Computed values

formula  space group  system  measured  theory  remark  calculated energy band gap [eV]
tetragonal Ti3Ni2Al  P4/mmm  -  -  PBEsol  -  0.00
monoclinic Bi2YS4Cl  C2/m  at 1.5 GPa  -  HSE06  -  2.47
orthorhombic NiAgF4  Cmmm  -  -  HSE06  doubtful: the cells may be in different spin or electronic states, so their differences needn't come from the stated change  1.73
tetragonal VSn2O6  P4_2/mnm  constrained to the MoSn2O6 lattice  -  PBEsol+DMFT  -  0.46
monoclinic KClF2  C2/m  -  -  r2SCAN0  -  6.39
ZrMn3  R-3m  -  -  r2SCAN  -  0.00
monoclinic K3PmBi2Se6  C2/m  -  -  HSE06  4f levels left out  2.59
YbCd(OH)2Cl2  P3m1  -  -  HSE06  -  0.24
tetragonal Ca12Rh5  I4/m  -  -  r2SCAN  -  0.00
ZnO  F-43m  -  band gap = 3.27 eV (zinc blende)  TASK  -  1.92
tetragonal Ba2Fe3CdAs4  P4/nmm  -  -  PBEsol  -  0.00
Si2N3H  Cmc21  -  -  HSE06  -  6.58
trigonal BeZn2Se3  P3m1  -  -  HSE06  -  2.94
triclinic B2P2O7F2  P-1  -  -  HSE06  -  9.25
C2I6Se  P21/m  at 3 GPa  -  B3LYP  doubtful  0.73
rhombohedral WSSe  R3m  (0001) in-plane biaxial strain of +1.5%  WSSe (R3m): optical gap = 1.77 eV (film, 1 layer, 295 K, micro-photoluminescence peak)  r2SCAN+D3(BJ)  -  0.90
InScGe2O7  C2  C2 order with 33% unlike pairs  -  HSE06  doubtful: this method may have relaxed the cell to another structure than the given one  4.79
cubic V3Ru  Fm-3m  -  -  r2SCAN  -  0.00
Gd2Mo0.5Ti1.5O7  I4_1/a  randomly substituted solid solution  -  HSE06  -  1.67
orthorhombic AgCoF4  Cmmm  -  -  HSE06  -  2.12
monoclinic Nb2Se5  C2/m  -  -  r2SCAN+rVV10  -  0.00
triclinic BaGaB4O8(OH)·H2O  P-1  -  -  HSE06  -  6.84
tetragonal SiGe7  P-4m2  at 4 GPa  -  HSE06  -  0.89
tetragonal GdNi2P2  I4/mmm  ε_[100] = -0.8%, uniaxial  -  PBEsol  -  0.00
triclinic Sc2S3  P-1  -  Sc2S3 (Fddd): band gap = 2.8 eV  GW (G0W0 from r2SCAN)  -  2.71
monoclinic YHOS  P2_1/m  -  -  HSE06  -  3.71
monoclinic Ag2ZnSiO4  Pc  -  -  HSE06  -  2.24
tetragonal MnInSn  P4/mbm  -  -  PBEsol  -  0.00
orthorhombic Sr2Ni4SiGe3  Amm2  -  -  HSE03  -  0.00
Sr2FeTaO6  Fm-3m  -  Sr2FeTaO6 (alloy, Pnma): band gap = 2.08 eV (nanostructure, diffuse reflectance)  HSE06  -  3.66
tetragonal InAsS4  I-4  -  -  HSE06  -  2.93
tetragonal SrInP  P4/nmm  (100) slab, 6.4 Å thick  -  TM  -  0.00